[r2SCAN meta-GGA] rhombohedral Y3CmZr4O14 in R-3m, rhombohedral: formation enthalpy = -3.75 eV/atom
[DFT-LDA] rhombohedral Al4BiAsSb2 in R3m, rhombohedral: volume = 27.4 Å³ per atom
[MACE-MPA-0 (machine-learned potential)] monoclinic La4NiPt3Si4 in C2, monoclinic: min. optical phonon freq. at Γ (imag. as negative) = 58.36 cm⁻¹
[HISS] C40 vanadium disilicide in P6222, hexagonal: min. optical phonon freq. at Γ (imag. as negative) = 170.1 cm⁻¹
[r²SCAN+rVV10] Cs3K3GeI8 in R-3m: modulus of the potassium nuclear quadrupole coupling e²Qq/h = 1.30 MHz, highest nuclear quadrupole resonance frequency of potassium = 0.667 MHz, principal component of the electric field gradient at the germanium site = 0.158 ×10²¹ V/m², Ge-site field-gradient asymmetry parameter = 0.00, modulus of the germanium nuclear quadrupole coupling e²Qq/h = 0.750 MHz, highest nuclear quadrupole resonance frequency of germanium = 0.125 MHz
[strained cells' stresses (r²SCAN+rVV10)] Ca2P2Se6 in P21/c: longitudinal modulus used as AMSET input = 63 GPa
[HSE06 hybrid DFT] monoclinic K2TbTmO4 in P2/m, monoclinic (remark: 4f levels left out): calculated E_gap = 5.52 eV
[r2SCAN meta-GGA] monoclinic Th3Ir2Ge4 in C2/m, monoclinic: Th 6d partial density of states at the Fermi level per eV per Th atom = 0.40, Th 5f partial density of states at the Fermi level per eV per Th atom = 0.13, Ir 5d partial density of states at the Fermi level per eV per Ir atom = 0.24, Ge 4s partial density of states at the Fermi level per eV per Ge atom = 0.013, Ge 4p partial density of states at the Fermi level per eV per Ge atom = 0.15
[r2SCAN meta-GGA] tetragonal Pd5InSe in P4/mmm, tetragonal, (001) surface plane, terminated by half a layer of Se, with 2 Pd beneath: work function = 5.34 eV
[r²SCAN+rVV10] HfGe2 (021)/AgGaS2 (101) junction (remark: this method failed a lab check: work of separation): interfacial work of separation = 1.18 J/m²
[PET-OMAD-S (machine-learned potential)] rhombohedral Al6GaP4As3 in R3m, rhombohedral: single-crystal elastic constant C44 = 34.99 GPa, isotropic Poisson ratio (VRH) = 0.276, empirically estimated Vickers hardness = 6.032 GPa, longitudinal sound speed in the polycrystalline material = 6.343 km/s, polycrystalline transverse sound velocity = 3.527 km/s, θD from the mean sound velocity = 421.0 K
[r²SCAN+rVV10 shifted to the HSE06 gap] Tl3Bi2ScS6 in C2/m: calculated absorption edge offset above Eg = 0.78 eV, direct absorption onset at α = 10 μm⁻¹ = 2.56 eV, α at 589 nm (direct transitions only) = 0.32 per μm, ideal solar conversion efficiency of a 0.5 micron thick PV cell without phonon-assisted absorption = 11.4 %
[WC] hexagonal Au5Cu in P-62m, hexagonal, (10-10) surface plane, 12.7 Å film: DOS near EF (about ±0.2 eV) = 0.274 states/eV per atom
[r²SCAN+rVV10] orthorhombic Sn4Sb3Te in Cmmm, orthorhombic: bulk modulus K = 57 GPa
[HSE06 + SOC] hexagonal NaHg2O2I in P6222, hexagonal, holes: absolute Seebeck coefficient S(T = 300 K) at doping level N = 1e+18 cm⁻³ = 630 μV K⁻¹, absolute Seebeck coefficient S(T = 300 K) at doping level N = 1e+19 cm⁻³ = 432 μV K⁻¹, absolute Seebeck coefficient S(T = 300 K) at doping level N = 1e+20 cm⁻³ = 238 μV K⁻¹, absolute Seebeck coefficient S(T = 300 K) at doping level N = 1e+21 cm⁻³ = 60 μV K⁻¹
[r²SCAN+rVV10] cubic NaEuHgSb in F-43m, cubic: E_hull = 0.0 meV atom⁻¹, E_coh per atom = 2.55 eV/atom, density ρ = 7.50 g/cm3, ΔEf with SOC = -0.786 eV/atom
[DFT-LDA] rhombohedral Pb3SnS4 in R-3m, rhombohedral: min. optical phonon freq. at Γ (imag. as negative) = 40.59 cm⁻¹
[r²SCAN+rVV10] NaCl-type strontia: volume = 17.0 Å³ per atom; vs experimental value: volume 17.19 Å³/atom (298 K, diffraction)
[r2SCAN meta-GGA] SrLaIn2 in P4/mmm: mean atoms-in-molecules (AIM) charge on Sr = 1.27 e, mean atoms-in-molecules (AIM) charge on La = 1.25 e, mean atoms-in-molecules (AIM) charge on In = -1.26 e
[r²SCAN+rVV10] La2InBi in Cmcm: formation enthalpy = -0.94 eV/atom
[r²SCAN+U] CaLaMnNbO6 in Pc: bulk modulus K = 150 GPa
[r²SCAN+rVV10] orthorhombic ZrI2Br in Cmcm, orthorhombic: ρ × λ (worst axis) = 765 ×10⁻¹⁶ Ω m²
[r²SCAN+rVV10] As45Se34Ge21 glass (remark: a learned potential made the glass): density ρ = 4.578 g/cm3, tensile modulus = 24.859 GPa, ⟨CN⟩ = 2.873, mean nearest-neighbour bond distance = 2.448 angstrom, energy of formation = -0.026 eV/atom
[r²SCAN+rVV10] orthorhombic BaCuBi2 in Cmcm, orthorhombic: volume-specific absorption cross-section σ_abs/V of a small sphere in H₂O (400–700 nm) = 17 μm²/μm³, volume-specific absorption cross-section σ_abs/V of a small sphere in H₂O (700–1350 nm) = 7.9 μm²/μm³